Simulation summary

| crystal | symmetry | system | measured | theory | remark | result |
|---|---|---|---|---|---|---|
| TlAgI3 | P2_1/m, #11 | - | - | r2SCAN+rVV10 | - | DOS at E_F with SOC 0.46 per eV per atom |
| InAlP2Se8 | P222, #16 | - | - | r2SCAN+rVV10 | - | m_e* 3.10 mₑ |
| Ba3CaSn2O9 | P-3m1 | - | - | vdW-DF-C09 | - | density of states N(E) averaged over approximately E_F ± 0.4 eV 0.814 states/eV per atom |
| In2AlTe4 | I-42m, #121 | substitutional Bi on the In site (BiIn), substituted fraction x = 1/8 | - | DFT (PBEsol) | doubtful | volumetric strain based on volume per atom -0.609 % |
| La2O2Se | I4/mmm, #139 | -0.5% biaxial strain parallel to (001) | - | r2SCAN meta-GGA | - | wavenumber of the lowest-lying optical phonon at the Brillouin zone centre (negative if imaginary) 69.98 cm^-1; average lattice thermal conductivity at 300 K 9.408 W/(m K); κ_L perpendicular to c at 300 K 11.67 W/(m K); c-axis component of the lattice thermal conductivity tensor at 300 K 4.889 W/(m K); mean phonon thermal conductivity κ_ph at 300 K, excluding phonon-isotope scattering 9.605 W/(m K) |
| Ca2RhIr3Ge4 | P-4m2, #115 | - | - | r2SCAN meta-GGA | - | bulk modulus K 144 GPa |
| Ba2GeSb4S10 | P4_2/mbc, #135 | substitutional K on the Ba site (KBa) | - | HSE06 hybrid DFT | - | transition level (+/-) above E_v 0.30 eV; transition level (+/-) below E_c 1.55 eV |
| AuAgIn2 | P3m1, #156 | at 3 GPa | - | r2SCAN meta-GGA | - | lattice constant a 3.137 Å; unit-cell edge length c 9.551 Å; volumetric mass density 10.90 g/cm^3; average nearest-neighbor distance 2.884 Å; shortest In nearest-neighbour distance 2.904 Å; first-shell In bond distance (max.) 3.301 Å |
| Bi2Sc3Zr3N4(010) surface | Pnnm, #58 | - | - | PET-MAD | - | adsorption energy of intact H2O from a machine-learned potential, with geometries optimized by the same potential -1.14 eV |
| Zr2GaC | R3m | (11-20) surface, 8.2 Å film | - | r2SCAN meta-GGA | - | surface formation energy 1.90 J/m² |
| Ba2EuReO6 | Fm-3m, #225 | - | - | r2SCAN meta-GGA | - | ħω_p (intraband, unscreened) 1.66 eV; energy of the lowest plasmon mode 1.34 eV; energy width of the transparent range above the plasmon 2.25 eV; solar absorptance of an opaque sample 69 %; light transmittance τ_v of a 10 nm layer 97 %; absorptive part ε_2 of the interband dielectric function averaged from 800 to 2500 nm 8.0 |
| YSi2 (10-11) [P6/mmm] on top of Zn2V2O7 (110) [C2/m] | - | - | - | r2SCAN+rVV10 | - | shortest interatomic distance across the interface 1.77 Å; interfacial dipole energy -1.06 eV |
| RhI2Br | C2/m, #12 | - | - | r2SCAN+rVV10 shifted to the HSE06 gap | - | calculated absorption threshold measured from the band-gap energy 0.44 eV; absorption threshold for vertical transitions at α = 10 μm⁻¹ 2.51 eV; direct optical absorption coefficient α at λ = 589 nm 0.00 per μm; limiting efficiency of a 0.5-micrometre-thick solar cell based on the direct absorption spectrum 13.8 % |
| Ti3SiO8 | P2_1/c, #14 | - | - | r2SCAN+U | - | net magnetization 0.00 μB per atom |
| Sc2Al | P6_3/mmc, #194 | -0.5% biaxial strain parallel to (10-10) | - | optB88-vdW | - | density of states N(E) averaged over approximately E_F ± 0.2 eV 1.350 states/eV per atom |
| Sr4SnSe5 | I4 | - | - | r2SCAN+rVV10 | - | conduction-band effective mass parallel to the ab plane 0.63 mₑ; m_e*[001] 0.20 mₑ |
| Ag2MnPbTe4 | I-42m, #121 | - | - | PET-OMat-S (machine-learned potential) | - | wavenumber of the lowest-lying optical phonon at the Brillouin zone centre (negative if imaginary) 31.65 cm^-1 |
| In3GaP4 | Pm, #6 | substitutional Fe on the Ga site (FeGa), substituted fraction x = 1/4 | In0.75Ga0.25P (P63mc): band gap = 1.6 eV (nanostructure, 10 K, photoluminescence assigned to band-to-band emission) | r2SCAN+rVV10 | - | calculated max. energy gap near E_F 0.449 eV; calculated HOMO-LUMO gap 0.449 eV |
| Rb2NaPu3O12 | R-3m, #166 | - | - | r2SCAN meta-GGA | - | hole effective mass in the ab plane 7.8 mₑ; hole effective mass along the c axis 17 mₑ |
| Nb6RhIr | Pm-3, #200 | - | - | r2SCAN meta-GGA | - | absorptive part of the interband relative permittivity at 3 eV 20; absorptive part of the interband relative permittivity at 5 eV 14 |
| YSc2N3 | P-3m1, #164 | substitutional Zr on the Sc site (ZrSc) | - | HSE06 hybrid DFT | - | donor level (+/0) above E_v 0.91 eV; donor level (+/0) below E_c 0.00 eV |
| Ge4SiC5 | R3m, #160 | - | - | r2SCAN+rVV10 | - | density of states N(E) averaged over approximately E_F ± 0.2 eV 0.149 states/eV per atom |
| MnPbO3 | R-3, #148 | - | - | DFT (PBEsol) | - | highest spin moment of any atom 2.418 μB |
| SrNbP | P4/nmm, #129 | - | - | r2SCAN+rVV10 | - | dip position in the reflection spectrum 730 nm; reflectance at the dip 35 % |